{"compound": "ordered Sn₀.₂₅Si₀.₇₅O₂", "space_group": "P4̄m2, #115", "method": "PBEsol", "lowest optical phonon at the zone centre (negative if imaginary) [cm⁻¹]": -131.3}
{"compound": "In3AlN4", "space_group": "P3m1", "method": "PBEsol", "lowest optical phonon at the zone centre (negative if imaginary) [cm⁻¹]": 66.02, "mean lattice thermal conductivity at 300 K [W/(m K)]": 54.60, "lattice thermal conductivity across the c axis at 300 K [W/(m K)]": 62.53, "lattice thermal conductivity along the c axis at 300 K [W/(m K)]": 38.75, "mean lattice thermal conductivity at 300 K with a single isotope of each element [W/(m K)]": 54.97}
{"compound": "BeTaSi", "space_group": "P63/mmc", "method": "PET-OMAD-S (machine-learned potential)", "lowest optical phonon at the zone centre (negative if imaginary) [cm⁻¹]": 116.6}
{"compound": "AlB2-type magnesium diboride", "system": "-2.4% biaxial strain in the (11-20) plane", "experiment": "unstrained MgB2 (P6/mmm): electron–phonon coupling constant 0.89 (polycrystal, 87.7% dense, by McMillan's formula, McMillan formula with Tc = 39 K)", "method": "r2SCAN", "lowest optical phonon at the zone centre (negative if imaginary) [cm⁻¹]": 363.8, "electron-phonon coupling constant λ": 0.626, "electrons' mean free path at 300 K [nm]": 21.51}
{"compound": "CoNi₄Al₅", "space_group": "P4/mmm, #123", "method": "PBEsol", "lowest optical phonon at the zone centre (negative if imaginary) [cm⁻¹]": 102.0}
{"compound": "WSiC2", "space_group": "P-4m2", "method": "PET-OMAD-S (machine-learned potential)", "lowest optical phonon at the zone centre (negative if imaginary) [cm⁻¹]": 68.38}
{"compound": "CaPb3", "space_group": "Pm-3m", "method": "PBE", "lowest optical phonon at the zone centre (negative if imaginary) [cm⁻¹]": 37.30}
{"compound": "ordered Hf₀.₇₅Zr₀.₂₅N", "space_group": "P6̄m2, #187", "method": "PBEsol", "lowest optical phonon at the zone centre (negative if imaginary) [cm⁻¹]": 93.90, "resistivity from phonons at 300 K (in the basal plane) [μΩ cm]": 26.66, "resistivity from phonons at 300 K (along c) [μΩ cm]": 7.392, "electron-phonon coupling constant λ": 0.358, "electrons' mean free path at 300 K [nm]": 9.498}
{"compound": "TiTaGe₂", "space_group": "Pmmm, #47", "method": "PET-OMat-S (machine-learned potential)", "lowest optical phonon at the zone centre (negative if imaginary) [cm⁻¹]": 93.19}
{"compound": "ordered Ga₀.₂₅Al₀.₇₅N", "space_group": "P4̄m2, #115", "system": "-3.6% biaxial strain in the (110) plane", "method": "PBEsol", "lowest optical phonon at the zone centre (negative if imaginary) [cm⁻¹]": 183.3}
{"compound": "SrMg₂As₂", "space_group": "P3̄m1, #164", "method": "PBEsol", "lowest optical phonon at the zone centre (negative if imaginary) [cm⁻¹]": 106.5, "mean electronic relative permittivity": 8.928, "mean lattice thermal conductivity at 300 K [W/(m K)]": 7.235, "lattice thermal conductivity across the c axis at 300 K [W/(m K)]": 7.376, "lattice thermal conductivity along the c axis at 300 K [W/(m K)]": 6.953, "mean lattice thermal conductivity at 300 K with a single isotope of each element [W/(m K)]": 7.317}
{"compound": "beta-Sn", "space_group": "I41/amd", "system": "+3% biaxial strain in the (001) plane", "experiment": "unstrained Sn (I41/amd): electron–phonon coupling constant 0.6 (by McMillan's formula); unstrained Sn (tetragonal, I41/amd): resistivity 9.9 μΩ cm (single crystal, in the basal plane, 293 K), resistivity 13.3 μΩ cm (along c, 298 K)", "method": "PBEsol", "lowest optical phonon at the zone centre (negative if imaginary) [cm⁻¹]": 36.00, "resistivity from phonons at 300 K (in the basal plane) [μΩ cm]": 10.66, "resistivity from phonons at 300 K (along c) [μΩ cm]": 14.13, "electron-phonon coupling constant λ": 0.881, "electrons' mean free path at 300 K [nm]": 7.541}